r²SCAN+U run on monoclinic Y2NiPdO6 [P21/c, no. 14], 600 K finished: κph ∥ a = 2.5 W/mK, κ_lat (b axis) = 3.1 W/mK, c-axis lattice thermal conductivity = 2.6 W/mK
r2SCAN meta-GGA run on beta-Y2Si2O7 [C2/m], at 300 K finished: κph ∥ a = 11 W/mK, κ_lat (b axis) = 6.4 W/mK, c-axis lattice thermal conductivity = 8.3 W/mK [measured: thermal conductivity = 5.4 W/(m K) (295 K)]
r²SCAN+U run on rhombohedral CoIn2SnO6 [R3, no. 146], 300 K finished: κph ∥ a = 9.7 W/mK, κ_lat (b axis) = 9.7 W/mK, c-axis lattice thermal conductivity = 9.8 W/mK
r2SCAN meta-GGA run on orthorhombic LaCuO3 [Ama2, no. 40], 300 K finished: κph ∥ a = 13 W/mK, κ_lat (b axis) = 8.8 W/mK, c-axis lattice thermal conductivity = 8.0 W/mK
r²SCAN+U run on monoclinic AgCoF5 [C2/c, no. 15], 300 K finished: lattice thermal conductivity = 2.1 W/mK, lattice thermal conductivity without isotope scattering = 2.1 W/mK, lattice thermal conductivity of a polycrystal with 100 nm grains = 1.9 W/mK, lattice thermal diffusivity = 0.79 mm²/s, isochoric heat capacity Cv = 2.59 MJ/(m³ K), heat-capacity-weighted mean anharmonic linewidth relative to frequency (%) = 5.9
r2SCAN meta-GGA run on orthorhombic BT2 [Pnma, no. 62], 300 K finished: κph ∥ a = 2.7 W/mK, κ_lat (b axis) = 5.3 W/mK, c-axis lattice thermal conductivity = 3.5 W/mK [measured: BaTi2O5 (C2): thermal conductivity = 0.0302 W/(cm K) (328.3 K)]
r²SCAN+rVV10 run on orthorhombic K2MnSe2 [Ibam, no. 72], 300 K finished: lattice thermal conductivity = 1.4 W/mK, lattice thermal conductivity without isotope scattering = 1.4 W/mK, lattice thermal conductivity of a polycrystal with 100 nm grains = 1.1 W/mK, lattice thermal diffusivity = 1.0 mm²/s, isochoric heat capacity Cv = 1.36 MJ/(m³ K), heat-capacity-weighted mean anharmonic linewidth relative to frequency (%) = 2.9
r2SCAN meta-GGA run on trigonal Ca4Ta2O9 [P-3c1, no. 165], 300 K finished: κph ∥ a = 4.8 W/mK, κ_lat (b axis) = 4.8 W/mK, c-axis lattice thermal conductivity = 5.1 W/mK
r²SCAN+rVV10 run on AgAlGeTe4 [I-4], at 300 K finished: lattice thermal conductivity = 2.5 W/mK, lattice thermal conductivity without isotope scattering = 2.5 W/mK, lattice thermal conductivity of a polycrystal with 100 nm grains = 1.5 W/mK, lattice thermal diffusivity = 1.9 mm²/s, isochoric heat capacity Cv = 1.28 MJ/(m³ K), heat-capacity-weighted mean anharmonic linewidth relative to frequency (%) = 1.5
r2SCAN meta-GGA run on monoclinic Ca2Ti3O8 [C2/m, no. 12], 300 K finished: lattice thermal conductivity = 3.1 W/mK, lattice thermal conductivity without isotope scattering = 3.1 W/mK, lattice thermal conductivity of a polycrystal with 100 nm grains = 2.5 W/mK, lattice thermal diffusivity = 1.2 mm²/s, isochoric heat capacity Cv = 2.54 MJ/(m³ K), heat-capacity-weighted mean anharmonic linewidth relative to frequency (%) = 7.2
r2SCAN meta-GGA run on Ca2MgWO6 [P21/c], at 300 K finished: κph ∥ a = 5.1 W/mK, κ_lat (b axis) = 4.7 W/mK, c-axis lattice thermal conductivity = 5.3 W/mK
r²SCAN+U run on monoclinic nickel metasilicate [C2/c, no. 15], 300 K finished: κph ∥ a = 4.8 W/mK, κ_lat (b axis) = 3.7 W/mK, c-axis lattice thermal conductivity = 8.5 W/mK